First-principles data

crystal, space group, case, method, remark, result, expt.
As3Ga5Se3, Pmm2, "Se_Ga, site multiplicity 2, Wyckoff letter h, frac. coords 0.5 0.17 0.5", HSE06, further charges may be stable, transition level above valence band (+3/+1) 0.11 eV; transition level below conduction band (+3/+1) 1.36 eV; transition level above valence band (+1/0) 0.55 eV; transition level below conduction band (+1/0) 0.92 eV; transition level above valence band (0/-1) 0.61 eV; transition level below conduction band (0/-1) 0.86 eV, -
BrCl2MgRb, P4/mmm, -, r2SCAN+rVV10, -, field gradient Vzz (Cl) 8.72 ×10²¹ V/m²; field gradient's asymmetry (Cl) 0.11; quadrupole coupling size (Cl) 17.2 MHz; highest NQR line (Cl) 8.63 MHz, -
GaN3Ti6(10-1) slab, P21/m, -, r2SCAN, -, surface energy 2.00 J/m2, -
ThTe3, P21/m, -, r2SCAN+rVV10, -, elastic constant (C46) -0.1 GPa, -
BaMgAl2Si, Imm2, "neutral Al vacancy (4-fold site), 25-atom cell", HISS, -, density of states within about 0.4 eV of the Fermi level 0.262 states/eV per atom, -
InKTe2, I4/mcm, -, r2SCAN+rVV10, -, volume 33.9 Å³/atom, volume 33.53 Å³/atom (diffraction)
AlInTe3, R3m, "ultrathin sheet, layer number N = 1", r2SCAN+D3(BJ), -, cleavage energy 0.33 J/m2, -
AcAl3O7Sr, Cmm2, -, HSE06, -, computed least direct gap 5.94 eV; computed band gap with spin-orbit coupling 5.71 eV; computed least direct gap with spin-orbit coupling 5.87 eV, -
Ta2MnAu9, P4/mmm, -, HSE06, doubtful, bulk modulus 150 GPa, -
Cu4MoO5, I4, -, r2SCAN, -, density 5.48 g/cm³; energy above competing phases 41 meV/atom; cohesive energy 4.64 eV/atom, -
Ba2InGaO5, Ima2, -, r2SCAN, doubtful, formation energy -2.47 eV/atom, -
Co3La2RuSi4, P-4m2, -, r2SCAN, -, plasma frequency 3.47 eV; rms Fermi velocity 3.62 ×10⁵ m/s; resistivity times mean free path 16.3 ×10⁻¹⁶ Ω m²; lowest plasma frequency 3.12 eV; highest plasma frequency 4.07 eV; resistivity times mean free path along best axis 13.4 ×10⁻¹⁶ Ω m², -
Cu2Pd5Ti, I4/mmm, -, r2SCAN, -, unscreened plasma energy of free electrons 2.71 eV; least unscreened plasma energy over polarisations 2.42 eV; lowest plasmon 8.28 eV; plasmonic quality −ε1/ε2 at 633 nm 0.22; sunlight absorbed by an opaque piece 33 %; daylight through a 10 nm film 13 %, -
Cl6Rb2W, C2/m, -, r2SCAN+U+rVV10 shifted to the HSE06 gap, -, refractive index at 589 nm (at 61° from c) 1.98; refractive index at 589 nm (at 26° from a) 1.99; refractive index at 589 nm (along b) 2.00, -
YZrNi10, Pmmm, -, r2SCAN, -, states at the Fermi level 0.71 per eV per atom, -
NaNbO3, P4mm, -, r2SCAN, -, formation energy -2.72 eV/atom, "NaNbO3 (rhombic, Pbcm): formation enthalpy -1325 kJ/mol (298 K)"
Br2CsFHg, P21/m, -, r2SCAN+rVV10, -, mean electron effective mass 0.48 m_e, -
Cd4Te3S, Pmm2, "Te on Cd's site, site 1a at 0 0 0, in the growth that favours it most", r2SCAN+rVV10 with HSE06 band edges, -, formation energy with Fermi level at valence band top (charge +3) 1.48 eV; formation energy with Fermi level at valence band top (charge +2) 0.86 eV; formation energy with Fermi level at valence band top (charge +1) 1.07 eV; formation energy with Fermi level at valence band top (charge 0) 1.63 eV; formation energy with Fermi level at valence band top (charge -1) 2.89 eV; formation energy with Fermi level at valence band top (charge -2) 4.26 eV, -
AlFe2La, R-3m, -, PET-OMat-S (machine-learned potential), -, lowest optical phonon at the zone centre (negative if imaginary) 80.21 cm⁻¹, -
Cu3Fe2MgO8, R-3m, -, r2SCAN+U, -, mean phonon frequency (Cu) 236 cm-1; mean phonon frequency (Mg) 348 cm-1; mean phonon frequency (Fe) 264 cm-1; mean phonon frequency (O) 413 cm-1, -
As4HfNi3PdTi2, Pm, -, r2SCAN + SOC, "The undoped crystal's own electrons and holes change the coefficient by 10 μV/K or more up to 10²⁰ per cm³ at 300 K, up to 10²¹ at 600 K and up to 10²¹ at 900 K, and the second set's often at heavier doping and lower temperature too. Those values, of which some even have their sign reversed, hang on the overlap, and on giving electrons and holes the same relaxation time. r2SCAN can close a real gap. HSE06 gives these bands no gap", undoped conductivity over relaxation time (300 K) 14 ×10¹⁸ per Ω m s; undoped conductivity over relaxation time (600 K) 19 ×10¹⁸ per Ω m s; undoped conductivity over relaxation time (900 K) 23 ×10¹⁸ per Ω m s, -
CuLa2P4Pt3, P-4m2, -, r2SCAN, -, mean Bader charge (La) 1.66 e; mean Bader charge (Pt) -0.69 e; mean Bader charge (Cu) 0.20 e; mean Bader charge (P) -0.36 e, -
Cu3SbTe4, I-42m, -, r2SCAN+rVV10, -, states at the Fermi level per eV per atom of its element (Cu 3d) 0.14; states at the Fermi level per eV per atom of its element (Sb 5s) 0.13; states at the Fermi level per eV per atom of its element (Sb 5p) 0.060; states at the Fermi level per eV per atom of its element (Te 5s) 0.008; states at the Fermi level per eV per atom of its element (Te 5p) 0.33, -
CdCuOS, P4/nmm, -1.5% equibiaxial strain in (100), r2SCAN, -, lowest optical phonon at the zone centre (negative if imaginary) 21.21 cm⁻¹, -